First-principles data

InS (space group P63/mmc) | r2SCAN+rVV10 | Cv(50 K) 16.2 J/(mol K) | Cv(100 K) 29.2 J/(mol K) | Cv(200 K) 42.0 J/(mol K) | Cv(298 K) 46.0 J/(mol K) | Cv(600 K) 48.8 J/(mol K) | Cv(1000 K) 49.6 J/(mol K); vs observed: InS (Pnnm): heat capacity = 48.1 J/(mol K) (298 K)
Ba2Ta2TeO10 (space group Pbca) | DFT (r2SCAN) | Cv(50 K) 64 J/(mol K) | Cv(100 K) 135 J/(mol K) | Cv(200 K) 231 J/(mol K) | Cv(298 K) 285 J/(mol K) | Cv(600 K) 345 J/(mol K) | Cv(1000 K) 363 J/(mol K)
Al2O3 (space group C2/m) | DFT (r2SCAN) | Cv(50 K) 2.0 J/(mol K) | Cv(100 K) 15.0 J/(mol K) | Cv(200 K) 52.5 J/(mol K) | Cv(298 K) 78.5 J/(mol K) | Cv(600 K) 109.5 J/(mol K) | Cv(1000 K) 119.0 J/(mol K); vs observed: Al2O3 (phase not stated): heat capacity = 78.5 J/(mol K) (273 to 373 K, mean over range)
anti-CdI2-type Ti2O | DFT (r2SCAN) | Cv(50 K) 3.9 J/(mol K) | Cv(100 K) 21.9 J/(mol K) | Cv(200 K) 49.8 J/(mol K) | Cv(298 K) 61.5 J/(mol K) | Cv(600 K) 71.1 J/(mol K) | Cv(1000 K) 73.5 J/(mol K)
C14H16N14Zn (space group C2/m) | r2SCAN+rVV10 | Cv(50 K) 103 J/(mol K) | Cv(100 K) 202 J/(mol K) | Cv(200 K) 320 J/(mol K) | Cv(298 K) 428 J/(mol K) | Cv(600 K) 706 J/(mol K) | Cv(1000 K) 886 J/(mol K)
RbLiSe (space group P4/nmm) | r2SCAN+rVV10 | Cv(50 K) 29.4 J/(mol K) | Cv(100 K) 49.2 J/(mol K) | Cv(200 K) 64.8 J/(mol K) | Cv(298 K) 69.9 J/(mol K) | Cv(600 K) 73.5 J/(mol K) | Cv(1000 K) 74.4 J/(mol K)
Cd4Be3Si3O12S (space group P-43n) | DFT (r2SCAN) | Cv(50 K) 74 J/(mol K) | Cv(100 K) 161 J/(mol K) | Cv(200 K) 290 J/(mol K) | Cv(298 K) 380 J/(mol K) | Cv(600 K) 501 J/(mol K) | Cv(1000 K) 545 J/(mol K)
InCrF4 (space group C2/c) | r2SCAN+U | Cv(50 K) 34.8 J/(mol K) | Cv(100 K) 69.6 J/(mol K) | Cv(200 K) 109.8 J/(mol K) | Cv(298 K) 127.2 J/(mol K) | Cv(600 K) 143.4 J/(mol K) | Cv(1000 K) 147.0 J/(mol K)
CrP (space group Pnma) | DFT (r2SCAN) | Cv(50 K) 4.0 J/(mol K) | Cv(100 K) 18.2 J/(mol K) | Cv(200 K) 36.4 J/(mol K) | Cv(298 K) 43.0 J/(mol K) | Cv(600 K) 48.0 J/(mol K) | Cv(1000 K) 49.2 J/(mol K)
Ca(BH4)2 (space group P42/m) | DFT (r2SCAN) | Cv(50 K) 19 J/(mol K) | Cv(100 K) 51 J/(mol K) | Cv(200 K) 90 J/(mol K) | Cv(298 K) 114 J/(mol K) | Cv(600 K) 169 J/(mol K) | Cv(1000 K) 214 J/(mol K)
ZnMnTeO6 (space group P-31c) | r2SCAN+U | Cv(50 K) 19.8 J/(mol K) | Cv(100 K) 56.7 J/(mol K) | Cv(200 K) 119.7 J/(mol K) | Cv(298 K) 160.2 J/(mol K) | Cv(600 K) 204.3 J/(mol K) | Cv(1000 K) 216.9 J/(mol K)
GeTeSe (space group P1) | r2SCAN+rVV10 | Cv(50 K) 33.3 J/(mol K) | Cv(100 K) 53.4 J/(mol K) | Cv(200 K) 67.5 J/(mol K) | Cv(298 K) 71.4 J/(mol K) | Cv(600 K) 73.8 J/(mol K) | Cv(1000 K) 74.4 J/(mol K)
LaMnOSe2 (space group C2/m) | DFT (r2SCAN) | Cv(50 K) 37.5 J/(mol K) | Cv(100 K) 77.0 J/(mol K) | Cv(200 K) 106.0 J/(mol K) | Cv(298 K) 115.5 J/(mol K) | Cv(600 K) 122.0 J/(mol K) | Cv(1000 K) 124.0 J/(mol K)
Ca5Al2P6 (space group Pbam) | DFT (r2SCAN) | Cv(50 K) 48 J/(mol K) | Cv(100 K) 155 J/(mol K) | Cv(200 K) 257 J/(mol K) | Cv(298 K) 290 J/(mol K) | Cv(600 K) 316 J/(mol K) | Cv(1000 K) 321 J/(mol K)
Gd2CBr (space group P63/mmc) | DFT (r2SCAN) | Cv(50 K) 34.4 J/(mol K) | Cv(100 K) 63.2 J/(mol K) | Cv(200 K) 84.4 J/(mol K) | Cv(298 K) 92.0 J/(mol K) | Cv(600 K) 97.6 J/(mol K) | Cv(1000 K) 98.8 J/(mol K)
SrCuP (space group P63/mmc) | DFT (r2SCAN) | Cv(50 K) 21.3 J/(mol K) | Cv(100 K) 47.4 J/(mol K) | Cv(200 K) 65.4 J/(mol K) | Cv(298 K) 70.2 J/(mol K) | Cv(600 K) 73.5 J/(mol K) | Cv(1000 K) 74.4 J/(mol K)
K2Be(C2O4)2 (space group Pnma) | DFT (r2SCAN) | Cv(50 K) 58 J/(mol K) | Cv(100 K) 117 J/(mol K) | Cv(200 K) 182 J/(mol K) | Cv(298 K) 225 J/(mol K) | Cv(600 K) 302 J/(mol K) | Cv(1000 K) 340 J/(mol K)
MgGaON (space group Pca21) | DFT (r2SCAN) | Cv(50 K) 6.4 J/(mol K) | Cv(100 K) 23.2 J/(mol K) | Cv(200 K) 53.2 J/(mol K) | Cv(298 K) 71.6 J/(mol K) | Cv(600 K) 90.8 J/(mol K) | Cv(1000 K) 96.4 J/(mol K)
Mg2VO4 (space group I41/amd) | r2SCAN+U | Cv(50 K) 7.0 J/(mol K) | Cv(100 K) 35.7 J/(mol K) | Cv(200 K) 95.2 J/(mol K) | Cv(298 K) 127.4 J/(mol K) | Cv(600 K) 160.3 J/(mol K) | Cv(1000 K) 169.4 J/(mol K)
Co3Pt5 (space group Cmmm) | DFT (r2SCAN) | Cv(50 K) 65.6 J/(mol K) | Cv(100 K) 140.0 J/(mol K) | Cv(200 K) 180.8 J/(mol K) | Cv(298 K) 191.2 J/(mol K) | Cv(600 K) 197.6 J/(mol K) | Cv(1000 K) 198.4 J/(mol K)
Ag3Hg2In3Te8 (space group P-4) | r2SCAN+rVV10 | Cv(50 K) 221 J/(mol K) | Cv(100 K) 330 J/(mol K) | Cv(200 K) 379 J/(mol K) | Cv(298 K) 390 J/(mol K) | Cv(600 K) 397 J/(mol K) | Cv(1000 K) 398 J/(mol K)
kieserite-type CoSeO4·H2O | r2SCAN+U | Cv(50 K) 23.4 J/(mol K) | Cv(100 K) 60.3 J/(mol K) | Cv(200 K) 109.8 J/(mol K) | Cv(298 K) 139.5 J/(mol K) | Cv(600 K) 180.9 J/(mol K) | Cv(1000 K) 199.8 J/(mol K)
Ag2MgSnTe4 (space group I-42m) | r2SCAN+rVV10 | Cv(50 K) 99.2 J/(mol K) | Cv(100 K) 154.4 J/(mol K) | Cv(200 K) 185.6 J/(mol K) | Cv(298 K) 192.8 J/(mol K) | Cv(600 K) 197.6 J/(mol K) | Cv(1000 K) 199.2 J/(mol K)
Co21Ga2B6 (space group Fm-3m) | DFT (r2SCAN) | Cv(50 K) 102 J/(mol K) | Cv(100 K) 310 J/(mol K) | Cv(200 K) 531 J/(mol K) | Cv(298 K) 618 J/(mol K) | Cv(600 K) 693 J/(mol K) | Cv(1000 K) 713 J/(mol K)
SnS2 (space group Fd-3m) | DFT (r2SCAN) | Cv(50 K) 15.6 J/(mol K) | Cv(100 K) 38.1 J/(mol K) | Cv(200 K) 60.9 J/(mol K) | Cv(298 K) 67.8 J/(mol K) | Cv(600 K) 72.9 J/(mol K) | Cv(1000 K) 74.1 J/(mol K); vs observed: SnS2 (P-3m1): heat capacity = 70.11 J/(mol K) (298.15 K, evaluated compilation)
Li2EuSiO4 (space group P3121) | DFT (r2SCAN) | Cv(50 K) 18.4 J/(mol K) | Cv(100 K) 51.2 J/(mol K) | Cv(200 K) 107.2 J/(mol K) | Cv(298 K) 140.0 J/(mol K) | Cv(600 K) 179.2 J/(mol K) | Cv(1000 K) 192.0 J/(mol K)
olivine-type MgCoSiO4 | r2SCAN+U | Cv(50 K) 9.8 J/(mol K) | Cv(100 K) 39.9 J/(mol K) | Cv(200 K) 91.0 J/(mol K) | Cv(298 K) 120.4 J/(mol K) | Cv(600 K) 155.4 J/(mol K) | Cv(1000 K) 167.3 J/(mol K)
Ca2GeO4 (space group Fddd) | DFT (r2SCAN) | Cv(50 K) 17.5 J/(mol K) | Cv(100 K) 57.4 J/(mol K) | Cv(200 K) 109.2 J/(mol K) | Cv(298 K) 135.1 J/(mol K) | Cv(600 K) 161.7 J/(mol K) | Cv(1000 K) 169.4 J/(mol K)
Sr2Bi2Se5 (space group P-3m1) | r2SCAN+rVV10 | Cv(50 K) 108.0 J/(mol K) | Cv(100 K) 180.0 J/(mol K) | Cv(200 K) 211.5 J/(mol K) | Cv(298 K) 218.7 J/(mol K) | Cv(600 K) 223.2 J/(mol K) | Cv(1000 K) 224.1 J/(mol K)
MnIn2SeS3 (space group P1) | r2SCAN+rVV10 | Cv(50 K) 55.3 J/(mol K) | Cv(100 K) 102.2 J/(mol K) | Cv(200 K) 147.0 J/(mol K) | Cv(298 K) 161.0 J/(mol K) | Cv(600 K) 170.8 J/(mol K) | Cv(1000 K) 173.6 J/(mol K)
Cu3CrS4 (space group P-43m) | DFT (r2SCAN) | Cv(50 K) 45.6 J/(mol K) | Cv(100 K) 99.2 J/(mol K) | Cv(200 K) 157.6 J/(mol K) | Cv(298 K) 177.6 J/(mol K) | Cv(600 K) 193.6 J/(mol K) | Cv(1000 K) 197.6 J/(mol K)
Fr2TlF3 (space group Cmcm) | DFT (r2SCAN) | Cv(50 K) 87.0 J/(mol K) | Cv(100 K) 122.4 J/(mol K) | Cv(200 K) 141.0 J/(mol K) | Cv(298 K) 145.8 J/(mol K) | Cv(600 K) 148.8 J/(mol K) | Cv(1000 K) 149.4 J/(mol K)